DFT results

At the PBEsol+DMFT at 600 K, paramagnetic level, Na$_{4}$Fe$_{3}$O$_{8}$ in R$\bar{3}$m (double counting: following, kelvin: 600) shows a paramagnetic bandgap E$_{g}$ calculated with DMFT of 0.7 eV, a maximum persistent local magnetic moment along one axis in the paramagnetic state (DMFT) of 3.9 μB and a max. local √⟨m_z²⟩ (DMFT) of 4.01 μB.
At the PBEsol+DMFT at 600 K, paramagnetic level, MnTiI$_{4}$ in P2/m (double counting: following, kelvin: 600) shows a paramagnetic bandgap E$_{g}$ calculated with DMFT of 1.0 eV, a maximum persistent local magnetic moment along one axis in the paramagnetic state (DMFT) of 4.9 μB and a max. local √⟨m_z²⟩ (DMFT) of 4.88 μB.
At the PBEsol+DMFT at 600 K, paramagnetic level, Ca2MnSbO6 in P-1 (double counting: following, kelvin: 600) shows a paramagnetic bandgap E$_{g}$ calculated with DMFT of 1.7 eV, a maximum persistent local magnetic moment along one axis in the paramagnetic state (DMFT) of 3.9 μB and a max. local √⟨m_z²⟩ (DMFT) of 3.98 μB.
According to PBEsol+DMFT at 600 K, paramagnetic, Sr$_{2}$FeO$_{4}$ in Cmce (double counting: following, kelvin: 600) has a paramagnetic bandgap E$_{g}$ calculated with DMFT of 0.0 eV, a maximum persistent local magnetic moment along one axis in the paramagnetic state (DMFT) of 3.8 μB and a max. local √⟨m_z²⟩ (DMFT) of 3.93 μB.
At the PBEsol+DMFT at 600 K, paramagnetic level, Rb$_{2}$MnCl$_{5}$ in P4/nmm (double counting: following, kelvin: 600) shows a paramagnetic bandgap E$_{g}$ calculated with DMFT of 1.3 eV, a maximum persistent local magnetic moment along one axis in the paramagnetic state (DMFT) of 4.0 μB and a max. local √⟨m_z²⟩ (DMFT) of 4.12 μB.
At the PBEsol+DMFT at 600 K, paramagnetic level, LaFeO$_{4}$ in I4$_{1}$/amd (double counting: following, kelvin: 600) shows a paramagnetic bandgap E$_{g}$ calculated with DMFT of 0.5 eV, a maximum persistent local magnetic moment along one axis in the paramagnetic state (DMFT) of 2.7 μB and a max. local √⟨m_z²⟩ (DMFT) of 3.01 μB.
At the PBEsol+DMFT at 600 K, paramagnetic level, Sr3NiTaO7 in Cmcm (double counting: following, kelvin: 600) shows a paramagnetic bandgap E$_{g}$ calculated with DMFT of 0.0 eV, a maximum persistent local magnetic moment along one axis in the paramagnetic state (DMFT) of 1.0 μB and a max. local √⟨m_z²⟩ (DMFT) of 1.37 μB.
At the PBEsol+DMFT at 600 K, paramagnetic level, MnTcBr$_{6}$ in R$\bar{3}$ (double counting: following, kelvin: 600) shows a paramagnetic bandgap E$_{g}$ calculated with DMFT of 1.5 eV, a maximum persistent local magnetic moment along one axis in the paramagnetic state (DMFT) of 4.8 μB and a max. local √⟨m_z²⟩ (DMFT) of 4.83 μB.
According to PBEsol+DMFT at 600 K, paramagnetic, MnVO$_{3}$-I (double counting: following, kelvin: 600) has a paramagnetic bandgap E$_{g}$ calculated with DMFT of 0.6 eV and a maximum persistent local magnetic moment along one axis in the paramagnetic state (DMFT) of 4.8 μB.
At the PBEsol+DMFT at 600 K, paramagnetic level, SrLaMnO$_{4}$ in I4mm (double counting: following, kelvin: 600) shows a paramagnetic bandgap E$_{g}$ calculated with DMFT of 0.5 eV, a maximum persistent local magnetic moment along one axis in the paramagnetic state (DMFT) of 3.8 μB and a max. local √⟨m_z²⟩ (DMFT) of 3.94 μB.
At the PBEsol+DMFT at 600 K, paramagnetic level, Cs2MnO4 in Pnma (double counting: following, kelvin: 600) shows a paramagnetic bandgap E$_{g}$ calculated with DMFT of 0.0 eV, a maximum persistent local magnetic moment along one axis in the paramagnetic state (DMFT) of 0.9 μB and a max. local √⟨m_z²⟩ (DMFT) of 1.90 μB.
According to PBEsol+DMFT at 600 K, paramagnetic, iron monochloride in F$\bar{4}$3m (double counting: following, kelvin: 600) has a paramagnetic bandgap E$_{g}$ calculated with DMFT of 1.9 eV, a maximum persistent local magnetic moment along one axis in the paramagnetic state (DMFT) of 2.9 μB and a max. local √⟨m_z²⟩ (DMFT) of 2.93 μB.
Measurements on Ba2CoWO6 (Fm-3m) find an optical gap of 2.32 eV (powder, surface photovoltage at room temperature). According to PBEsol+DMFT at 600 K, paramagnetic, Ba2CoWO6 in Fm-3m (double counting: following, kelvin: 600) has a paramagnetic bandgap E$_{g}$ calculated with DMFT of 2.4 eV, a maximum persistent local magnetic moment along one axis in the paramagnetic state (DMFT) of 2.9 μB and a max. local √⟨m_z²⟩ (DMFT) of 2.90 μB.
According to PBEsol+DMFT at 600 K, paramagnetic, cobalt tellurite in Pnma (double counting: following, kelvin: 600) has a paramagnetic bandgap E$_{g}$ calculated with DMFT of 3.7 eV, a maximum persistent local magnetic moment along one axis in the paramagnetic state (DMFT) of 2.9 μB and a max. local √⟨m_z²⟩ (DMFT) of 2.90 μB.
According to PBEsol+DMFT at 600 K, paramagnetic, Na2MgFeO4 in P2/c (double counting: following, kelvin: 600) has a paramagnetic bandgap E$_{g}$ calculated with DMFT of 1.0 eV, a maximum persistent local magnetic moment along one axis in the paramagnetic state (DMFT) of 3.9 μB and a max. local √⟨m_z²⟩ (DMFT) of 4.00 μB.
According to PBEsol+DMFT at 600 K, paramagnetic, Sr$_{3}$Ni$_{2}$O$_{5}$ in Immm (double counting: following, kelvin: 600) has a paramagnetic bandgap E$_{g}$ calculated with DMFT of 0.7 eV, a maximum persistent local magnetic moment along one axis in the paramagnetic state (DMFT) of 1.8 μB and a max. local √⟨m_z²⟩ (DMFT) of 1.85 μB.
According to PBEsol+DMFT at 600 K, paramagnetic, ilmenite-type manganese metagermanate in R$\bar{3}$ (double counting: following, kelvin: 600) has a paramagnetic bandgap E$_{g}$ calculated with DMFT of 3.8 eV, a maximum persistent local magnetic moment along one axis in the paramagnetic state (DMFT) of 4.9 μB and a max. local √⟨m_z²⟩ (DMFT) of 4.87 μB.
According to PBEsol+DMFT at 600 K, paramagnetic, MgMnO2 in R-3m (double counting: following, kelvin: 600) has a paramagnetic bandgap E$_{g}$ calculated with DMFT of 4.0 eV, a maximum persistent local magnetic moment along one axis in the paramagnetic state (DMFT) of 4.8 μB and a max. local √⟨m_z²⟩ (DMFT) of 4.86 μB.
At the PBEsol+DMFT at 600 K, paramagnetic level, Li$_{6}$Mn$_{2}$O$_{5}$ in Immm (double counting: following, kelvin: 600) shows a paramagnetic bandgap E$_{g}$ calculated with DMFT of 4.0 eV, a maximum persistent local magnetic moment along one axis in the paramagnetic state (DMFT) of 4.8 μB and a max. local √⟨m_z²⟩ (DMFT) of 4.83 μB.
At the PBEsol+DMFT at 600 K, paramagnetic level, barium chromate(V) in C2 (double counting: following, kelvin: 600) shows a paramagnetic bandgap E$_{g}$ calculated with DMFT of 0.0 eV, a DMFT mass enhancement of 2.2, an electronic specific heat coefficient γ per formula unit from dynamical mean-field theory of 94.9 mJ/(mol K²), a maximum persistent local magnetic moment along one axis in the paramagnetic state (DMFT) of 0.9 μB and a max. local √⟨m_z²⟩ (DMFT) of 1.79 μB.
At the PBEsol+DMFT at 600 K, paramagnetic level, CoHf(BO3)2 in R-3 (double counting: following, kelvin: 600) shows a paramagnetic bandgap E$_{g}$ calculated with DMFT of 4.7 eV, a maximum persistent local magnetic moment along one axis in the paramagnetic state (DMFT) of 2.9 μB and a max. local √⟨m_z²⟩ (DMFT) of 2.91 μB.
According to PBEsol+DMFT at 600 K, paramagnetic, GaCrO$_{3}$ in R$\bar{3}$ (double counting: following, kelvin: 600) has a paramagnetic bandgap E$_{g}$ calculated with DMFT of 2.9 eV, a maximum persistent local magnetic moment along one axis in the paramagnetic state (DMFT) of 2.9 μB and a max. local √⟨m_z²⟩ (DMFT) of 3.07 μB.
At the PBEsol+DMFT at 600 K, paramagnetic level, Ca2FeTeCl4 in P-3m1 (double counting: following, kelvin: 600) shows a paramagnetic bandgap E$_{g}$ calculated with DMFT of 0.0 eV, a maximum persistent local magnetic moment along one axis in the paramagnetic state (DMFT) of 3.5 μB and a max. local √⟨m_z²⟩ (DMFT) of 3.59 μB.
As measured, MnSb2O6 (P321) has a band gap of 1.78 eV (nanostructure, photoacoustic spectroscopy). According to PBEsol+DMFT at 600 K, paramagnetic, MnSb2O6 in P-31m (double counting: following, kelvin: 600) has a paramagnetic bandgap E$_{g}$ calculated with DMFT of 2.6 eV, a maximum persistent local magnetic moment along one axis in the paramagnetic state (DMFT) of 4.9 μB and a max. local √⟨m_z²⟩ (DMFT) of 4.89 μB.